{"formula": "CaLuPd6Ge", "sg": "P21/m", "xc": "DFT (PBEsol)", "enthalpy of formation [eV per atom]": -0.78}
{"formula": "LaNi4Pd", "sg": "Cmmm", "xc": "DFT (PBE)", "enthalpy of formation [eV per atom]": -0.35}
{"formula": "YTiO3F", "sg": "#12", "xc": "r2SCAN meta-GGA", "enthalpy of formation [eV per atom]": -3.75}
{"formula": "Fe2CrVO6", "sg": "#146", "xc": "r2SCAN meta-GGA", "enthalpy of formation [eV per atom]": -2.11}
{"formula": "Sc2Te3", "sg": "Fddd", "xc": "HSE06 hybrid DFT", "enthalpy of formation [eV per atom]": -1.45}
{"formula": "PaNSe", "sg": "#129", "xc": "r²SCAN+rVV10", "enthalpy of formation [eV per atom]": -2.06}
{"formula": "Ni3Zn2", "sg": "#139", "xc": "r2SCAN meta-GGA", "enthalpy of formation [eV per atom]": -0.17}
{"formula": "Mg2VO3", "sg": "C2/m", "xc": "r²SCAN+U", "enthalpy of formation [eV per atom]": -2.74}
{"formula": "MoSi2C3", "sg": "#156", "xc": "DFT (PBEsol)", "enthalpy of formation [eV per atom]": 0.11}
{"formula": "tetragonal LaOF", "sg": "#129", "xc": "HSE06 hybrid DFT", "enthalpy of formation [eV per atom]": -4.01, "observed": "LaOF (R-3m): formation enthalpy -4.184 eV/atom (powder, 298 K, oxide melt drop solution calorimetry)"}
{"formula": "antifluorite Ir2P", "xc": "r2SCAN meta-GGA", "enthalpy of formation [eV per atom]": -0.47}
{"formula": "Heusler TiRu2Al", "xc": "PET-OMAD-S (machine-learned potential)", "enthalpy of formation [eV per atom]": -0.77}
{"formula": "melilite-type Na2LiBe2F7", "xc": "r2SCAN meta-GGA", "enthalpy of formation [eV per atom]": -3.31}
{"formula": "Tl2HgSiTe4", "sg": "#121", "xc": "r²SCAN+rVV10", "enthalpy of formation [eV per atom]": -0.26}
{"formula": "La3SiH4", "sg": "#123", "xc": "r2SCAN meta-GGA", "enthalpy of formation [eV per atom]": -0.73}
{"formula": "Pb3Pa2O8", "sg": "#139", "xc": "r2SCAN meta-GGA", "enthalpy of formation [eV per atom]": -2.65}